First-principles data

* monoclinic BiTiWO6 (C2): r²SCAN+U band gap pressure coefficient -5.7 meV/GPa, computed band-gap deformation potential dE_g/d ln V 0.76 eV, computed derivative of the smallest direct gap with respect to ln V 0.32 eV, normalized volume derivative of the magnetic moment, (V/M)(dM/dV) 0.13, bulk modulus 133 GPa
* Cu2HfSe2S (C2/m): r²SCAN band gap pressure coefficient -29.1 meV/GPa, computed band-gap deformation potential dE_g/d ln V 1.53 eV, computed derivative of the smallest direct gap with respect to ln V 0.72 eV, bulk modulus 52.5 GPa
* K2Na4Fe2O5 (P42/mnm): r²SCAN+U band gap pressure coefficient 51.1 meV/GPa, computed band-gap deformation potential dE_g/d ln V -2.39 eV, computed derivative of the smallest direct gap with respect to ln V -2.44 eV, normalized volume derivative of the magnetic moment, (V/M)(dM/dV) 0.10, bulk modulus 46.8 GPa
* AlF3 (Cmcm): r²SCAN band gap pressure coefficient 125 meV/GPa, computed band-gap deformation potential dE_g/d ln V -6.02 eV, computed derivative of the smallest direct gap with respect to ln V -6.02 eV, bulk modulus 48.2 GPa [observed: AlF3 (R-3c): bulk modulus 53.06 GPa (powder, 295 K, diamond-anvil X-ray diffraction)]
* monoclinic SbP2O7 (P21/c): r²SCAN band gap pressure coefficient 79.8 meV/GPa, computed band-gap deformation potential dE_g/d ln V -3.79 eV, computed derivative of the smallest direct gap with respect to ln V -4.32 eV, bulk modulus 47.5 GPa
* monoclinic AgCuInF6 (C2/c): r²SCAN band gap pressure coefficient -81.1 meV/GPa, computed band-gap deformation potential dE_g/d ln V 2.92 eV, computed derivative of the smallest direct gap with respect to ln V 2.78 eV, normalized volume derivative of the magnetic moment, (V/M)(dM/dV) 0.22, bulk modulus 36.0 GPa
* orthorhombic BaZnMnTe3 (Cmcm): r²SCAN+rVV10 band gap pressure coefficient -45.0 meV/GPa, computed band-gap deformation potential dE_g/d ln V 1.63 eV, computed derivative of the smallest direct gap with respect to ln V 1.63 eV, normalized volume derivative of the magnetic moment, (V/M)(dM/dV) 0.09, bulk modulus 36.1 GPa
* Gd(OH)3 (P63/m): r²SCAN band gap pressure coefficient 33.9 meV/GPa, computed band-gap deformation potential dE_g/d ln V -2.60 eV, computed derivative of the smallest direct gap with respect to ln V -2.60 eV, normalized volume derivative of the magnetic moment, (V/M)(dM/dV) 0.01, bulk modulus 76.7 GPa
* trigonal BaBiSbO6 (P-31c): r²SCAN band gap pressure coefficient 43.0 meV/GPa, computed band-gap deformation potential dE_g/d ln V -3.35 eV, computed derivative of the smallest direct gap with respect to ln V -2.99 eV, bulk modulus 77.9 GPa
* CdZnS2 (Cm): r²SCAN band gap pressure coefficient 43.1 meV/GPa, computed band-gap deformation potential dE_g/d ln V -2.95 eV, computed derivative of the smallest direct gap with respect to ln V -2.95 eV, bulk modulus 68.6 GPa [observed: Cd0.5Zn0.5S (alloy): pressure slope of the gap 53 meV/GPa]
* monoclinic Ag2InGaTe2Se2 (C2): r²SCAN+rVV10 band gap pressure coefficient 44.2 meV/GPa, computed band-gap deformation potential dE_g/d ln V -2.22 eV, computed derivative of the smallest direct gap with respect to ln V -2.22 eV, bulk modulus 50.3 GPa
* tetragonal LiBeP (P4/nmm): r²SCAN band gap pressure coefficient -10.0 meV/GPa, computed band-gap deformation potential dE_g/d ln V 0.64 eV, computed derivative of the smallest direct gap with respect to ln V -0.44 eV, bulk modulus 63.7 GPa
* erbium aluminum garnet (Er3Al5O12): r²SCAN (remark: 4f levels left out) band gap pressure coefficient 3.3 meV/GPa, computed band-gap deformation potential dE_g/d ln V -0.63 eV, computed derivative of the smallest direct gap with respect to ln V -0.63 eV, bulk modulus 194 GPa